Y4MgAg3 (Pmmm, #47)
functional: r2SCAN meta-GGA
volume: 24.6 Å³/atom

SrZn2WN4 (I-42m, #121)
functional: r2SCAN meta-GGA
volume: 13.6 Å³/atom

Mg2Zn2S3Te (P3m1, #156)
functional: HSE06 hybrid DFT
volume: 23.6 Å³/atom

V3Pd2 (I4/mmm, #139)
functional: r2SCAN+SOC
volume: 13.9 Å³/atom

Rb9Au3O2 (P-3m1)
functional: r2SCAN meta-GGA
volume: 37.1 Å³/atom

Cr6Ru (Fmmm, #69)
functional: r2SCAN meta-GGA
volume: 13.2 Å³/atom

NiPbH6 (R-3m, #166), (10-10)-plane biaxial strain: -2.4%
functional: r2SCAN meta-GGA
volume: 8.8 Å³/atom

Ag3CuSe2 (R32, #155)
functional: GGA-PBEsol
volume: 20.3 Å³/atom

CrAu2Pd (P4/mmm, #123)
functional: r2SCAN meta-GGA
volume: 16.2 Å³/atom

HfZrMoIr (F-43m)
functional: r2SCAN-L
volume: 17.8 Å³/atom

V12Ga3As (Pmmm, #47)
functional: r2SCAN meta-GGA
volume: 13.5 Å³/atom

CdZn4Se3Te2 (Cm, #8)
functional: HISS
volume: 26.0 Å³/atom

Pb5Si3 (Cm, #8)
functional: WC
volume: 32.9 Å³/atom

In3GaAl4SbAs7 (Pm), +2.4% biaxial strain in the (100) plane
functional: PET-OMat-S (machine-learned potential)
volume: 27.3 Å³/atom

SrPb2SnTe4 (P4/mmm, #123)
functional: HSE06 hybrid DFT
volume: 34.8 Å³/atom

WN (Pm-3m, #221)
functional: SCAN
volume: 11.4 Å³/atom
expt.: WN (P-6m2): volume 10.23 Å³/atom (diffraction)

TiNb3 (P4/mmm, #123)
functional: r2SCAN meta-GGA
volume: 17.7 Å³/atom

Cr3C2 (Cmcm, #63)
functional: HISS
volume: 8.4 Å³/atom
expt.: Cr3C2 (Pnma): volume 9.02 Å³/atom (diffraction)

Ba3GeO5 (P-43m, #215)
functional: r2SCAN meta-GGA
volume: 19.2 Å³/atom

SrGaTaSe5 (C2/c)
functional: mBEEF
volume: 27.4 Å³/atom

Sr3TiAl2O9 (P-3m1, #164)
functional: r2SCAN meta-GGA
volume: 11.3 Å³/atom

SrPd2GeP (I4mm, #107)
functional: r2SCAN meta-GGA
volume: 18.7 Å³/atom

ScAuNiGa (P63mc, #186)
functional: PET-OMat-S (machine-learned potential)
volume: 16.7 Å³/atom

LiCd2InSe4 (I-42m, #121)
functional: r2SCAN meta-GGA
volume: 27.6 Å³/atom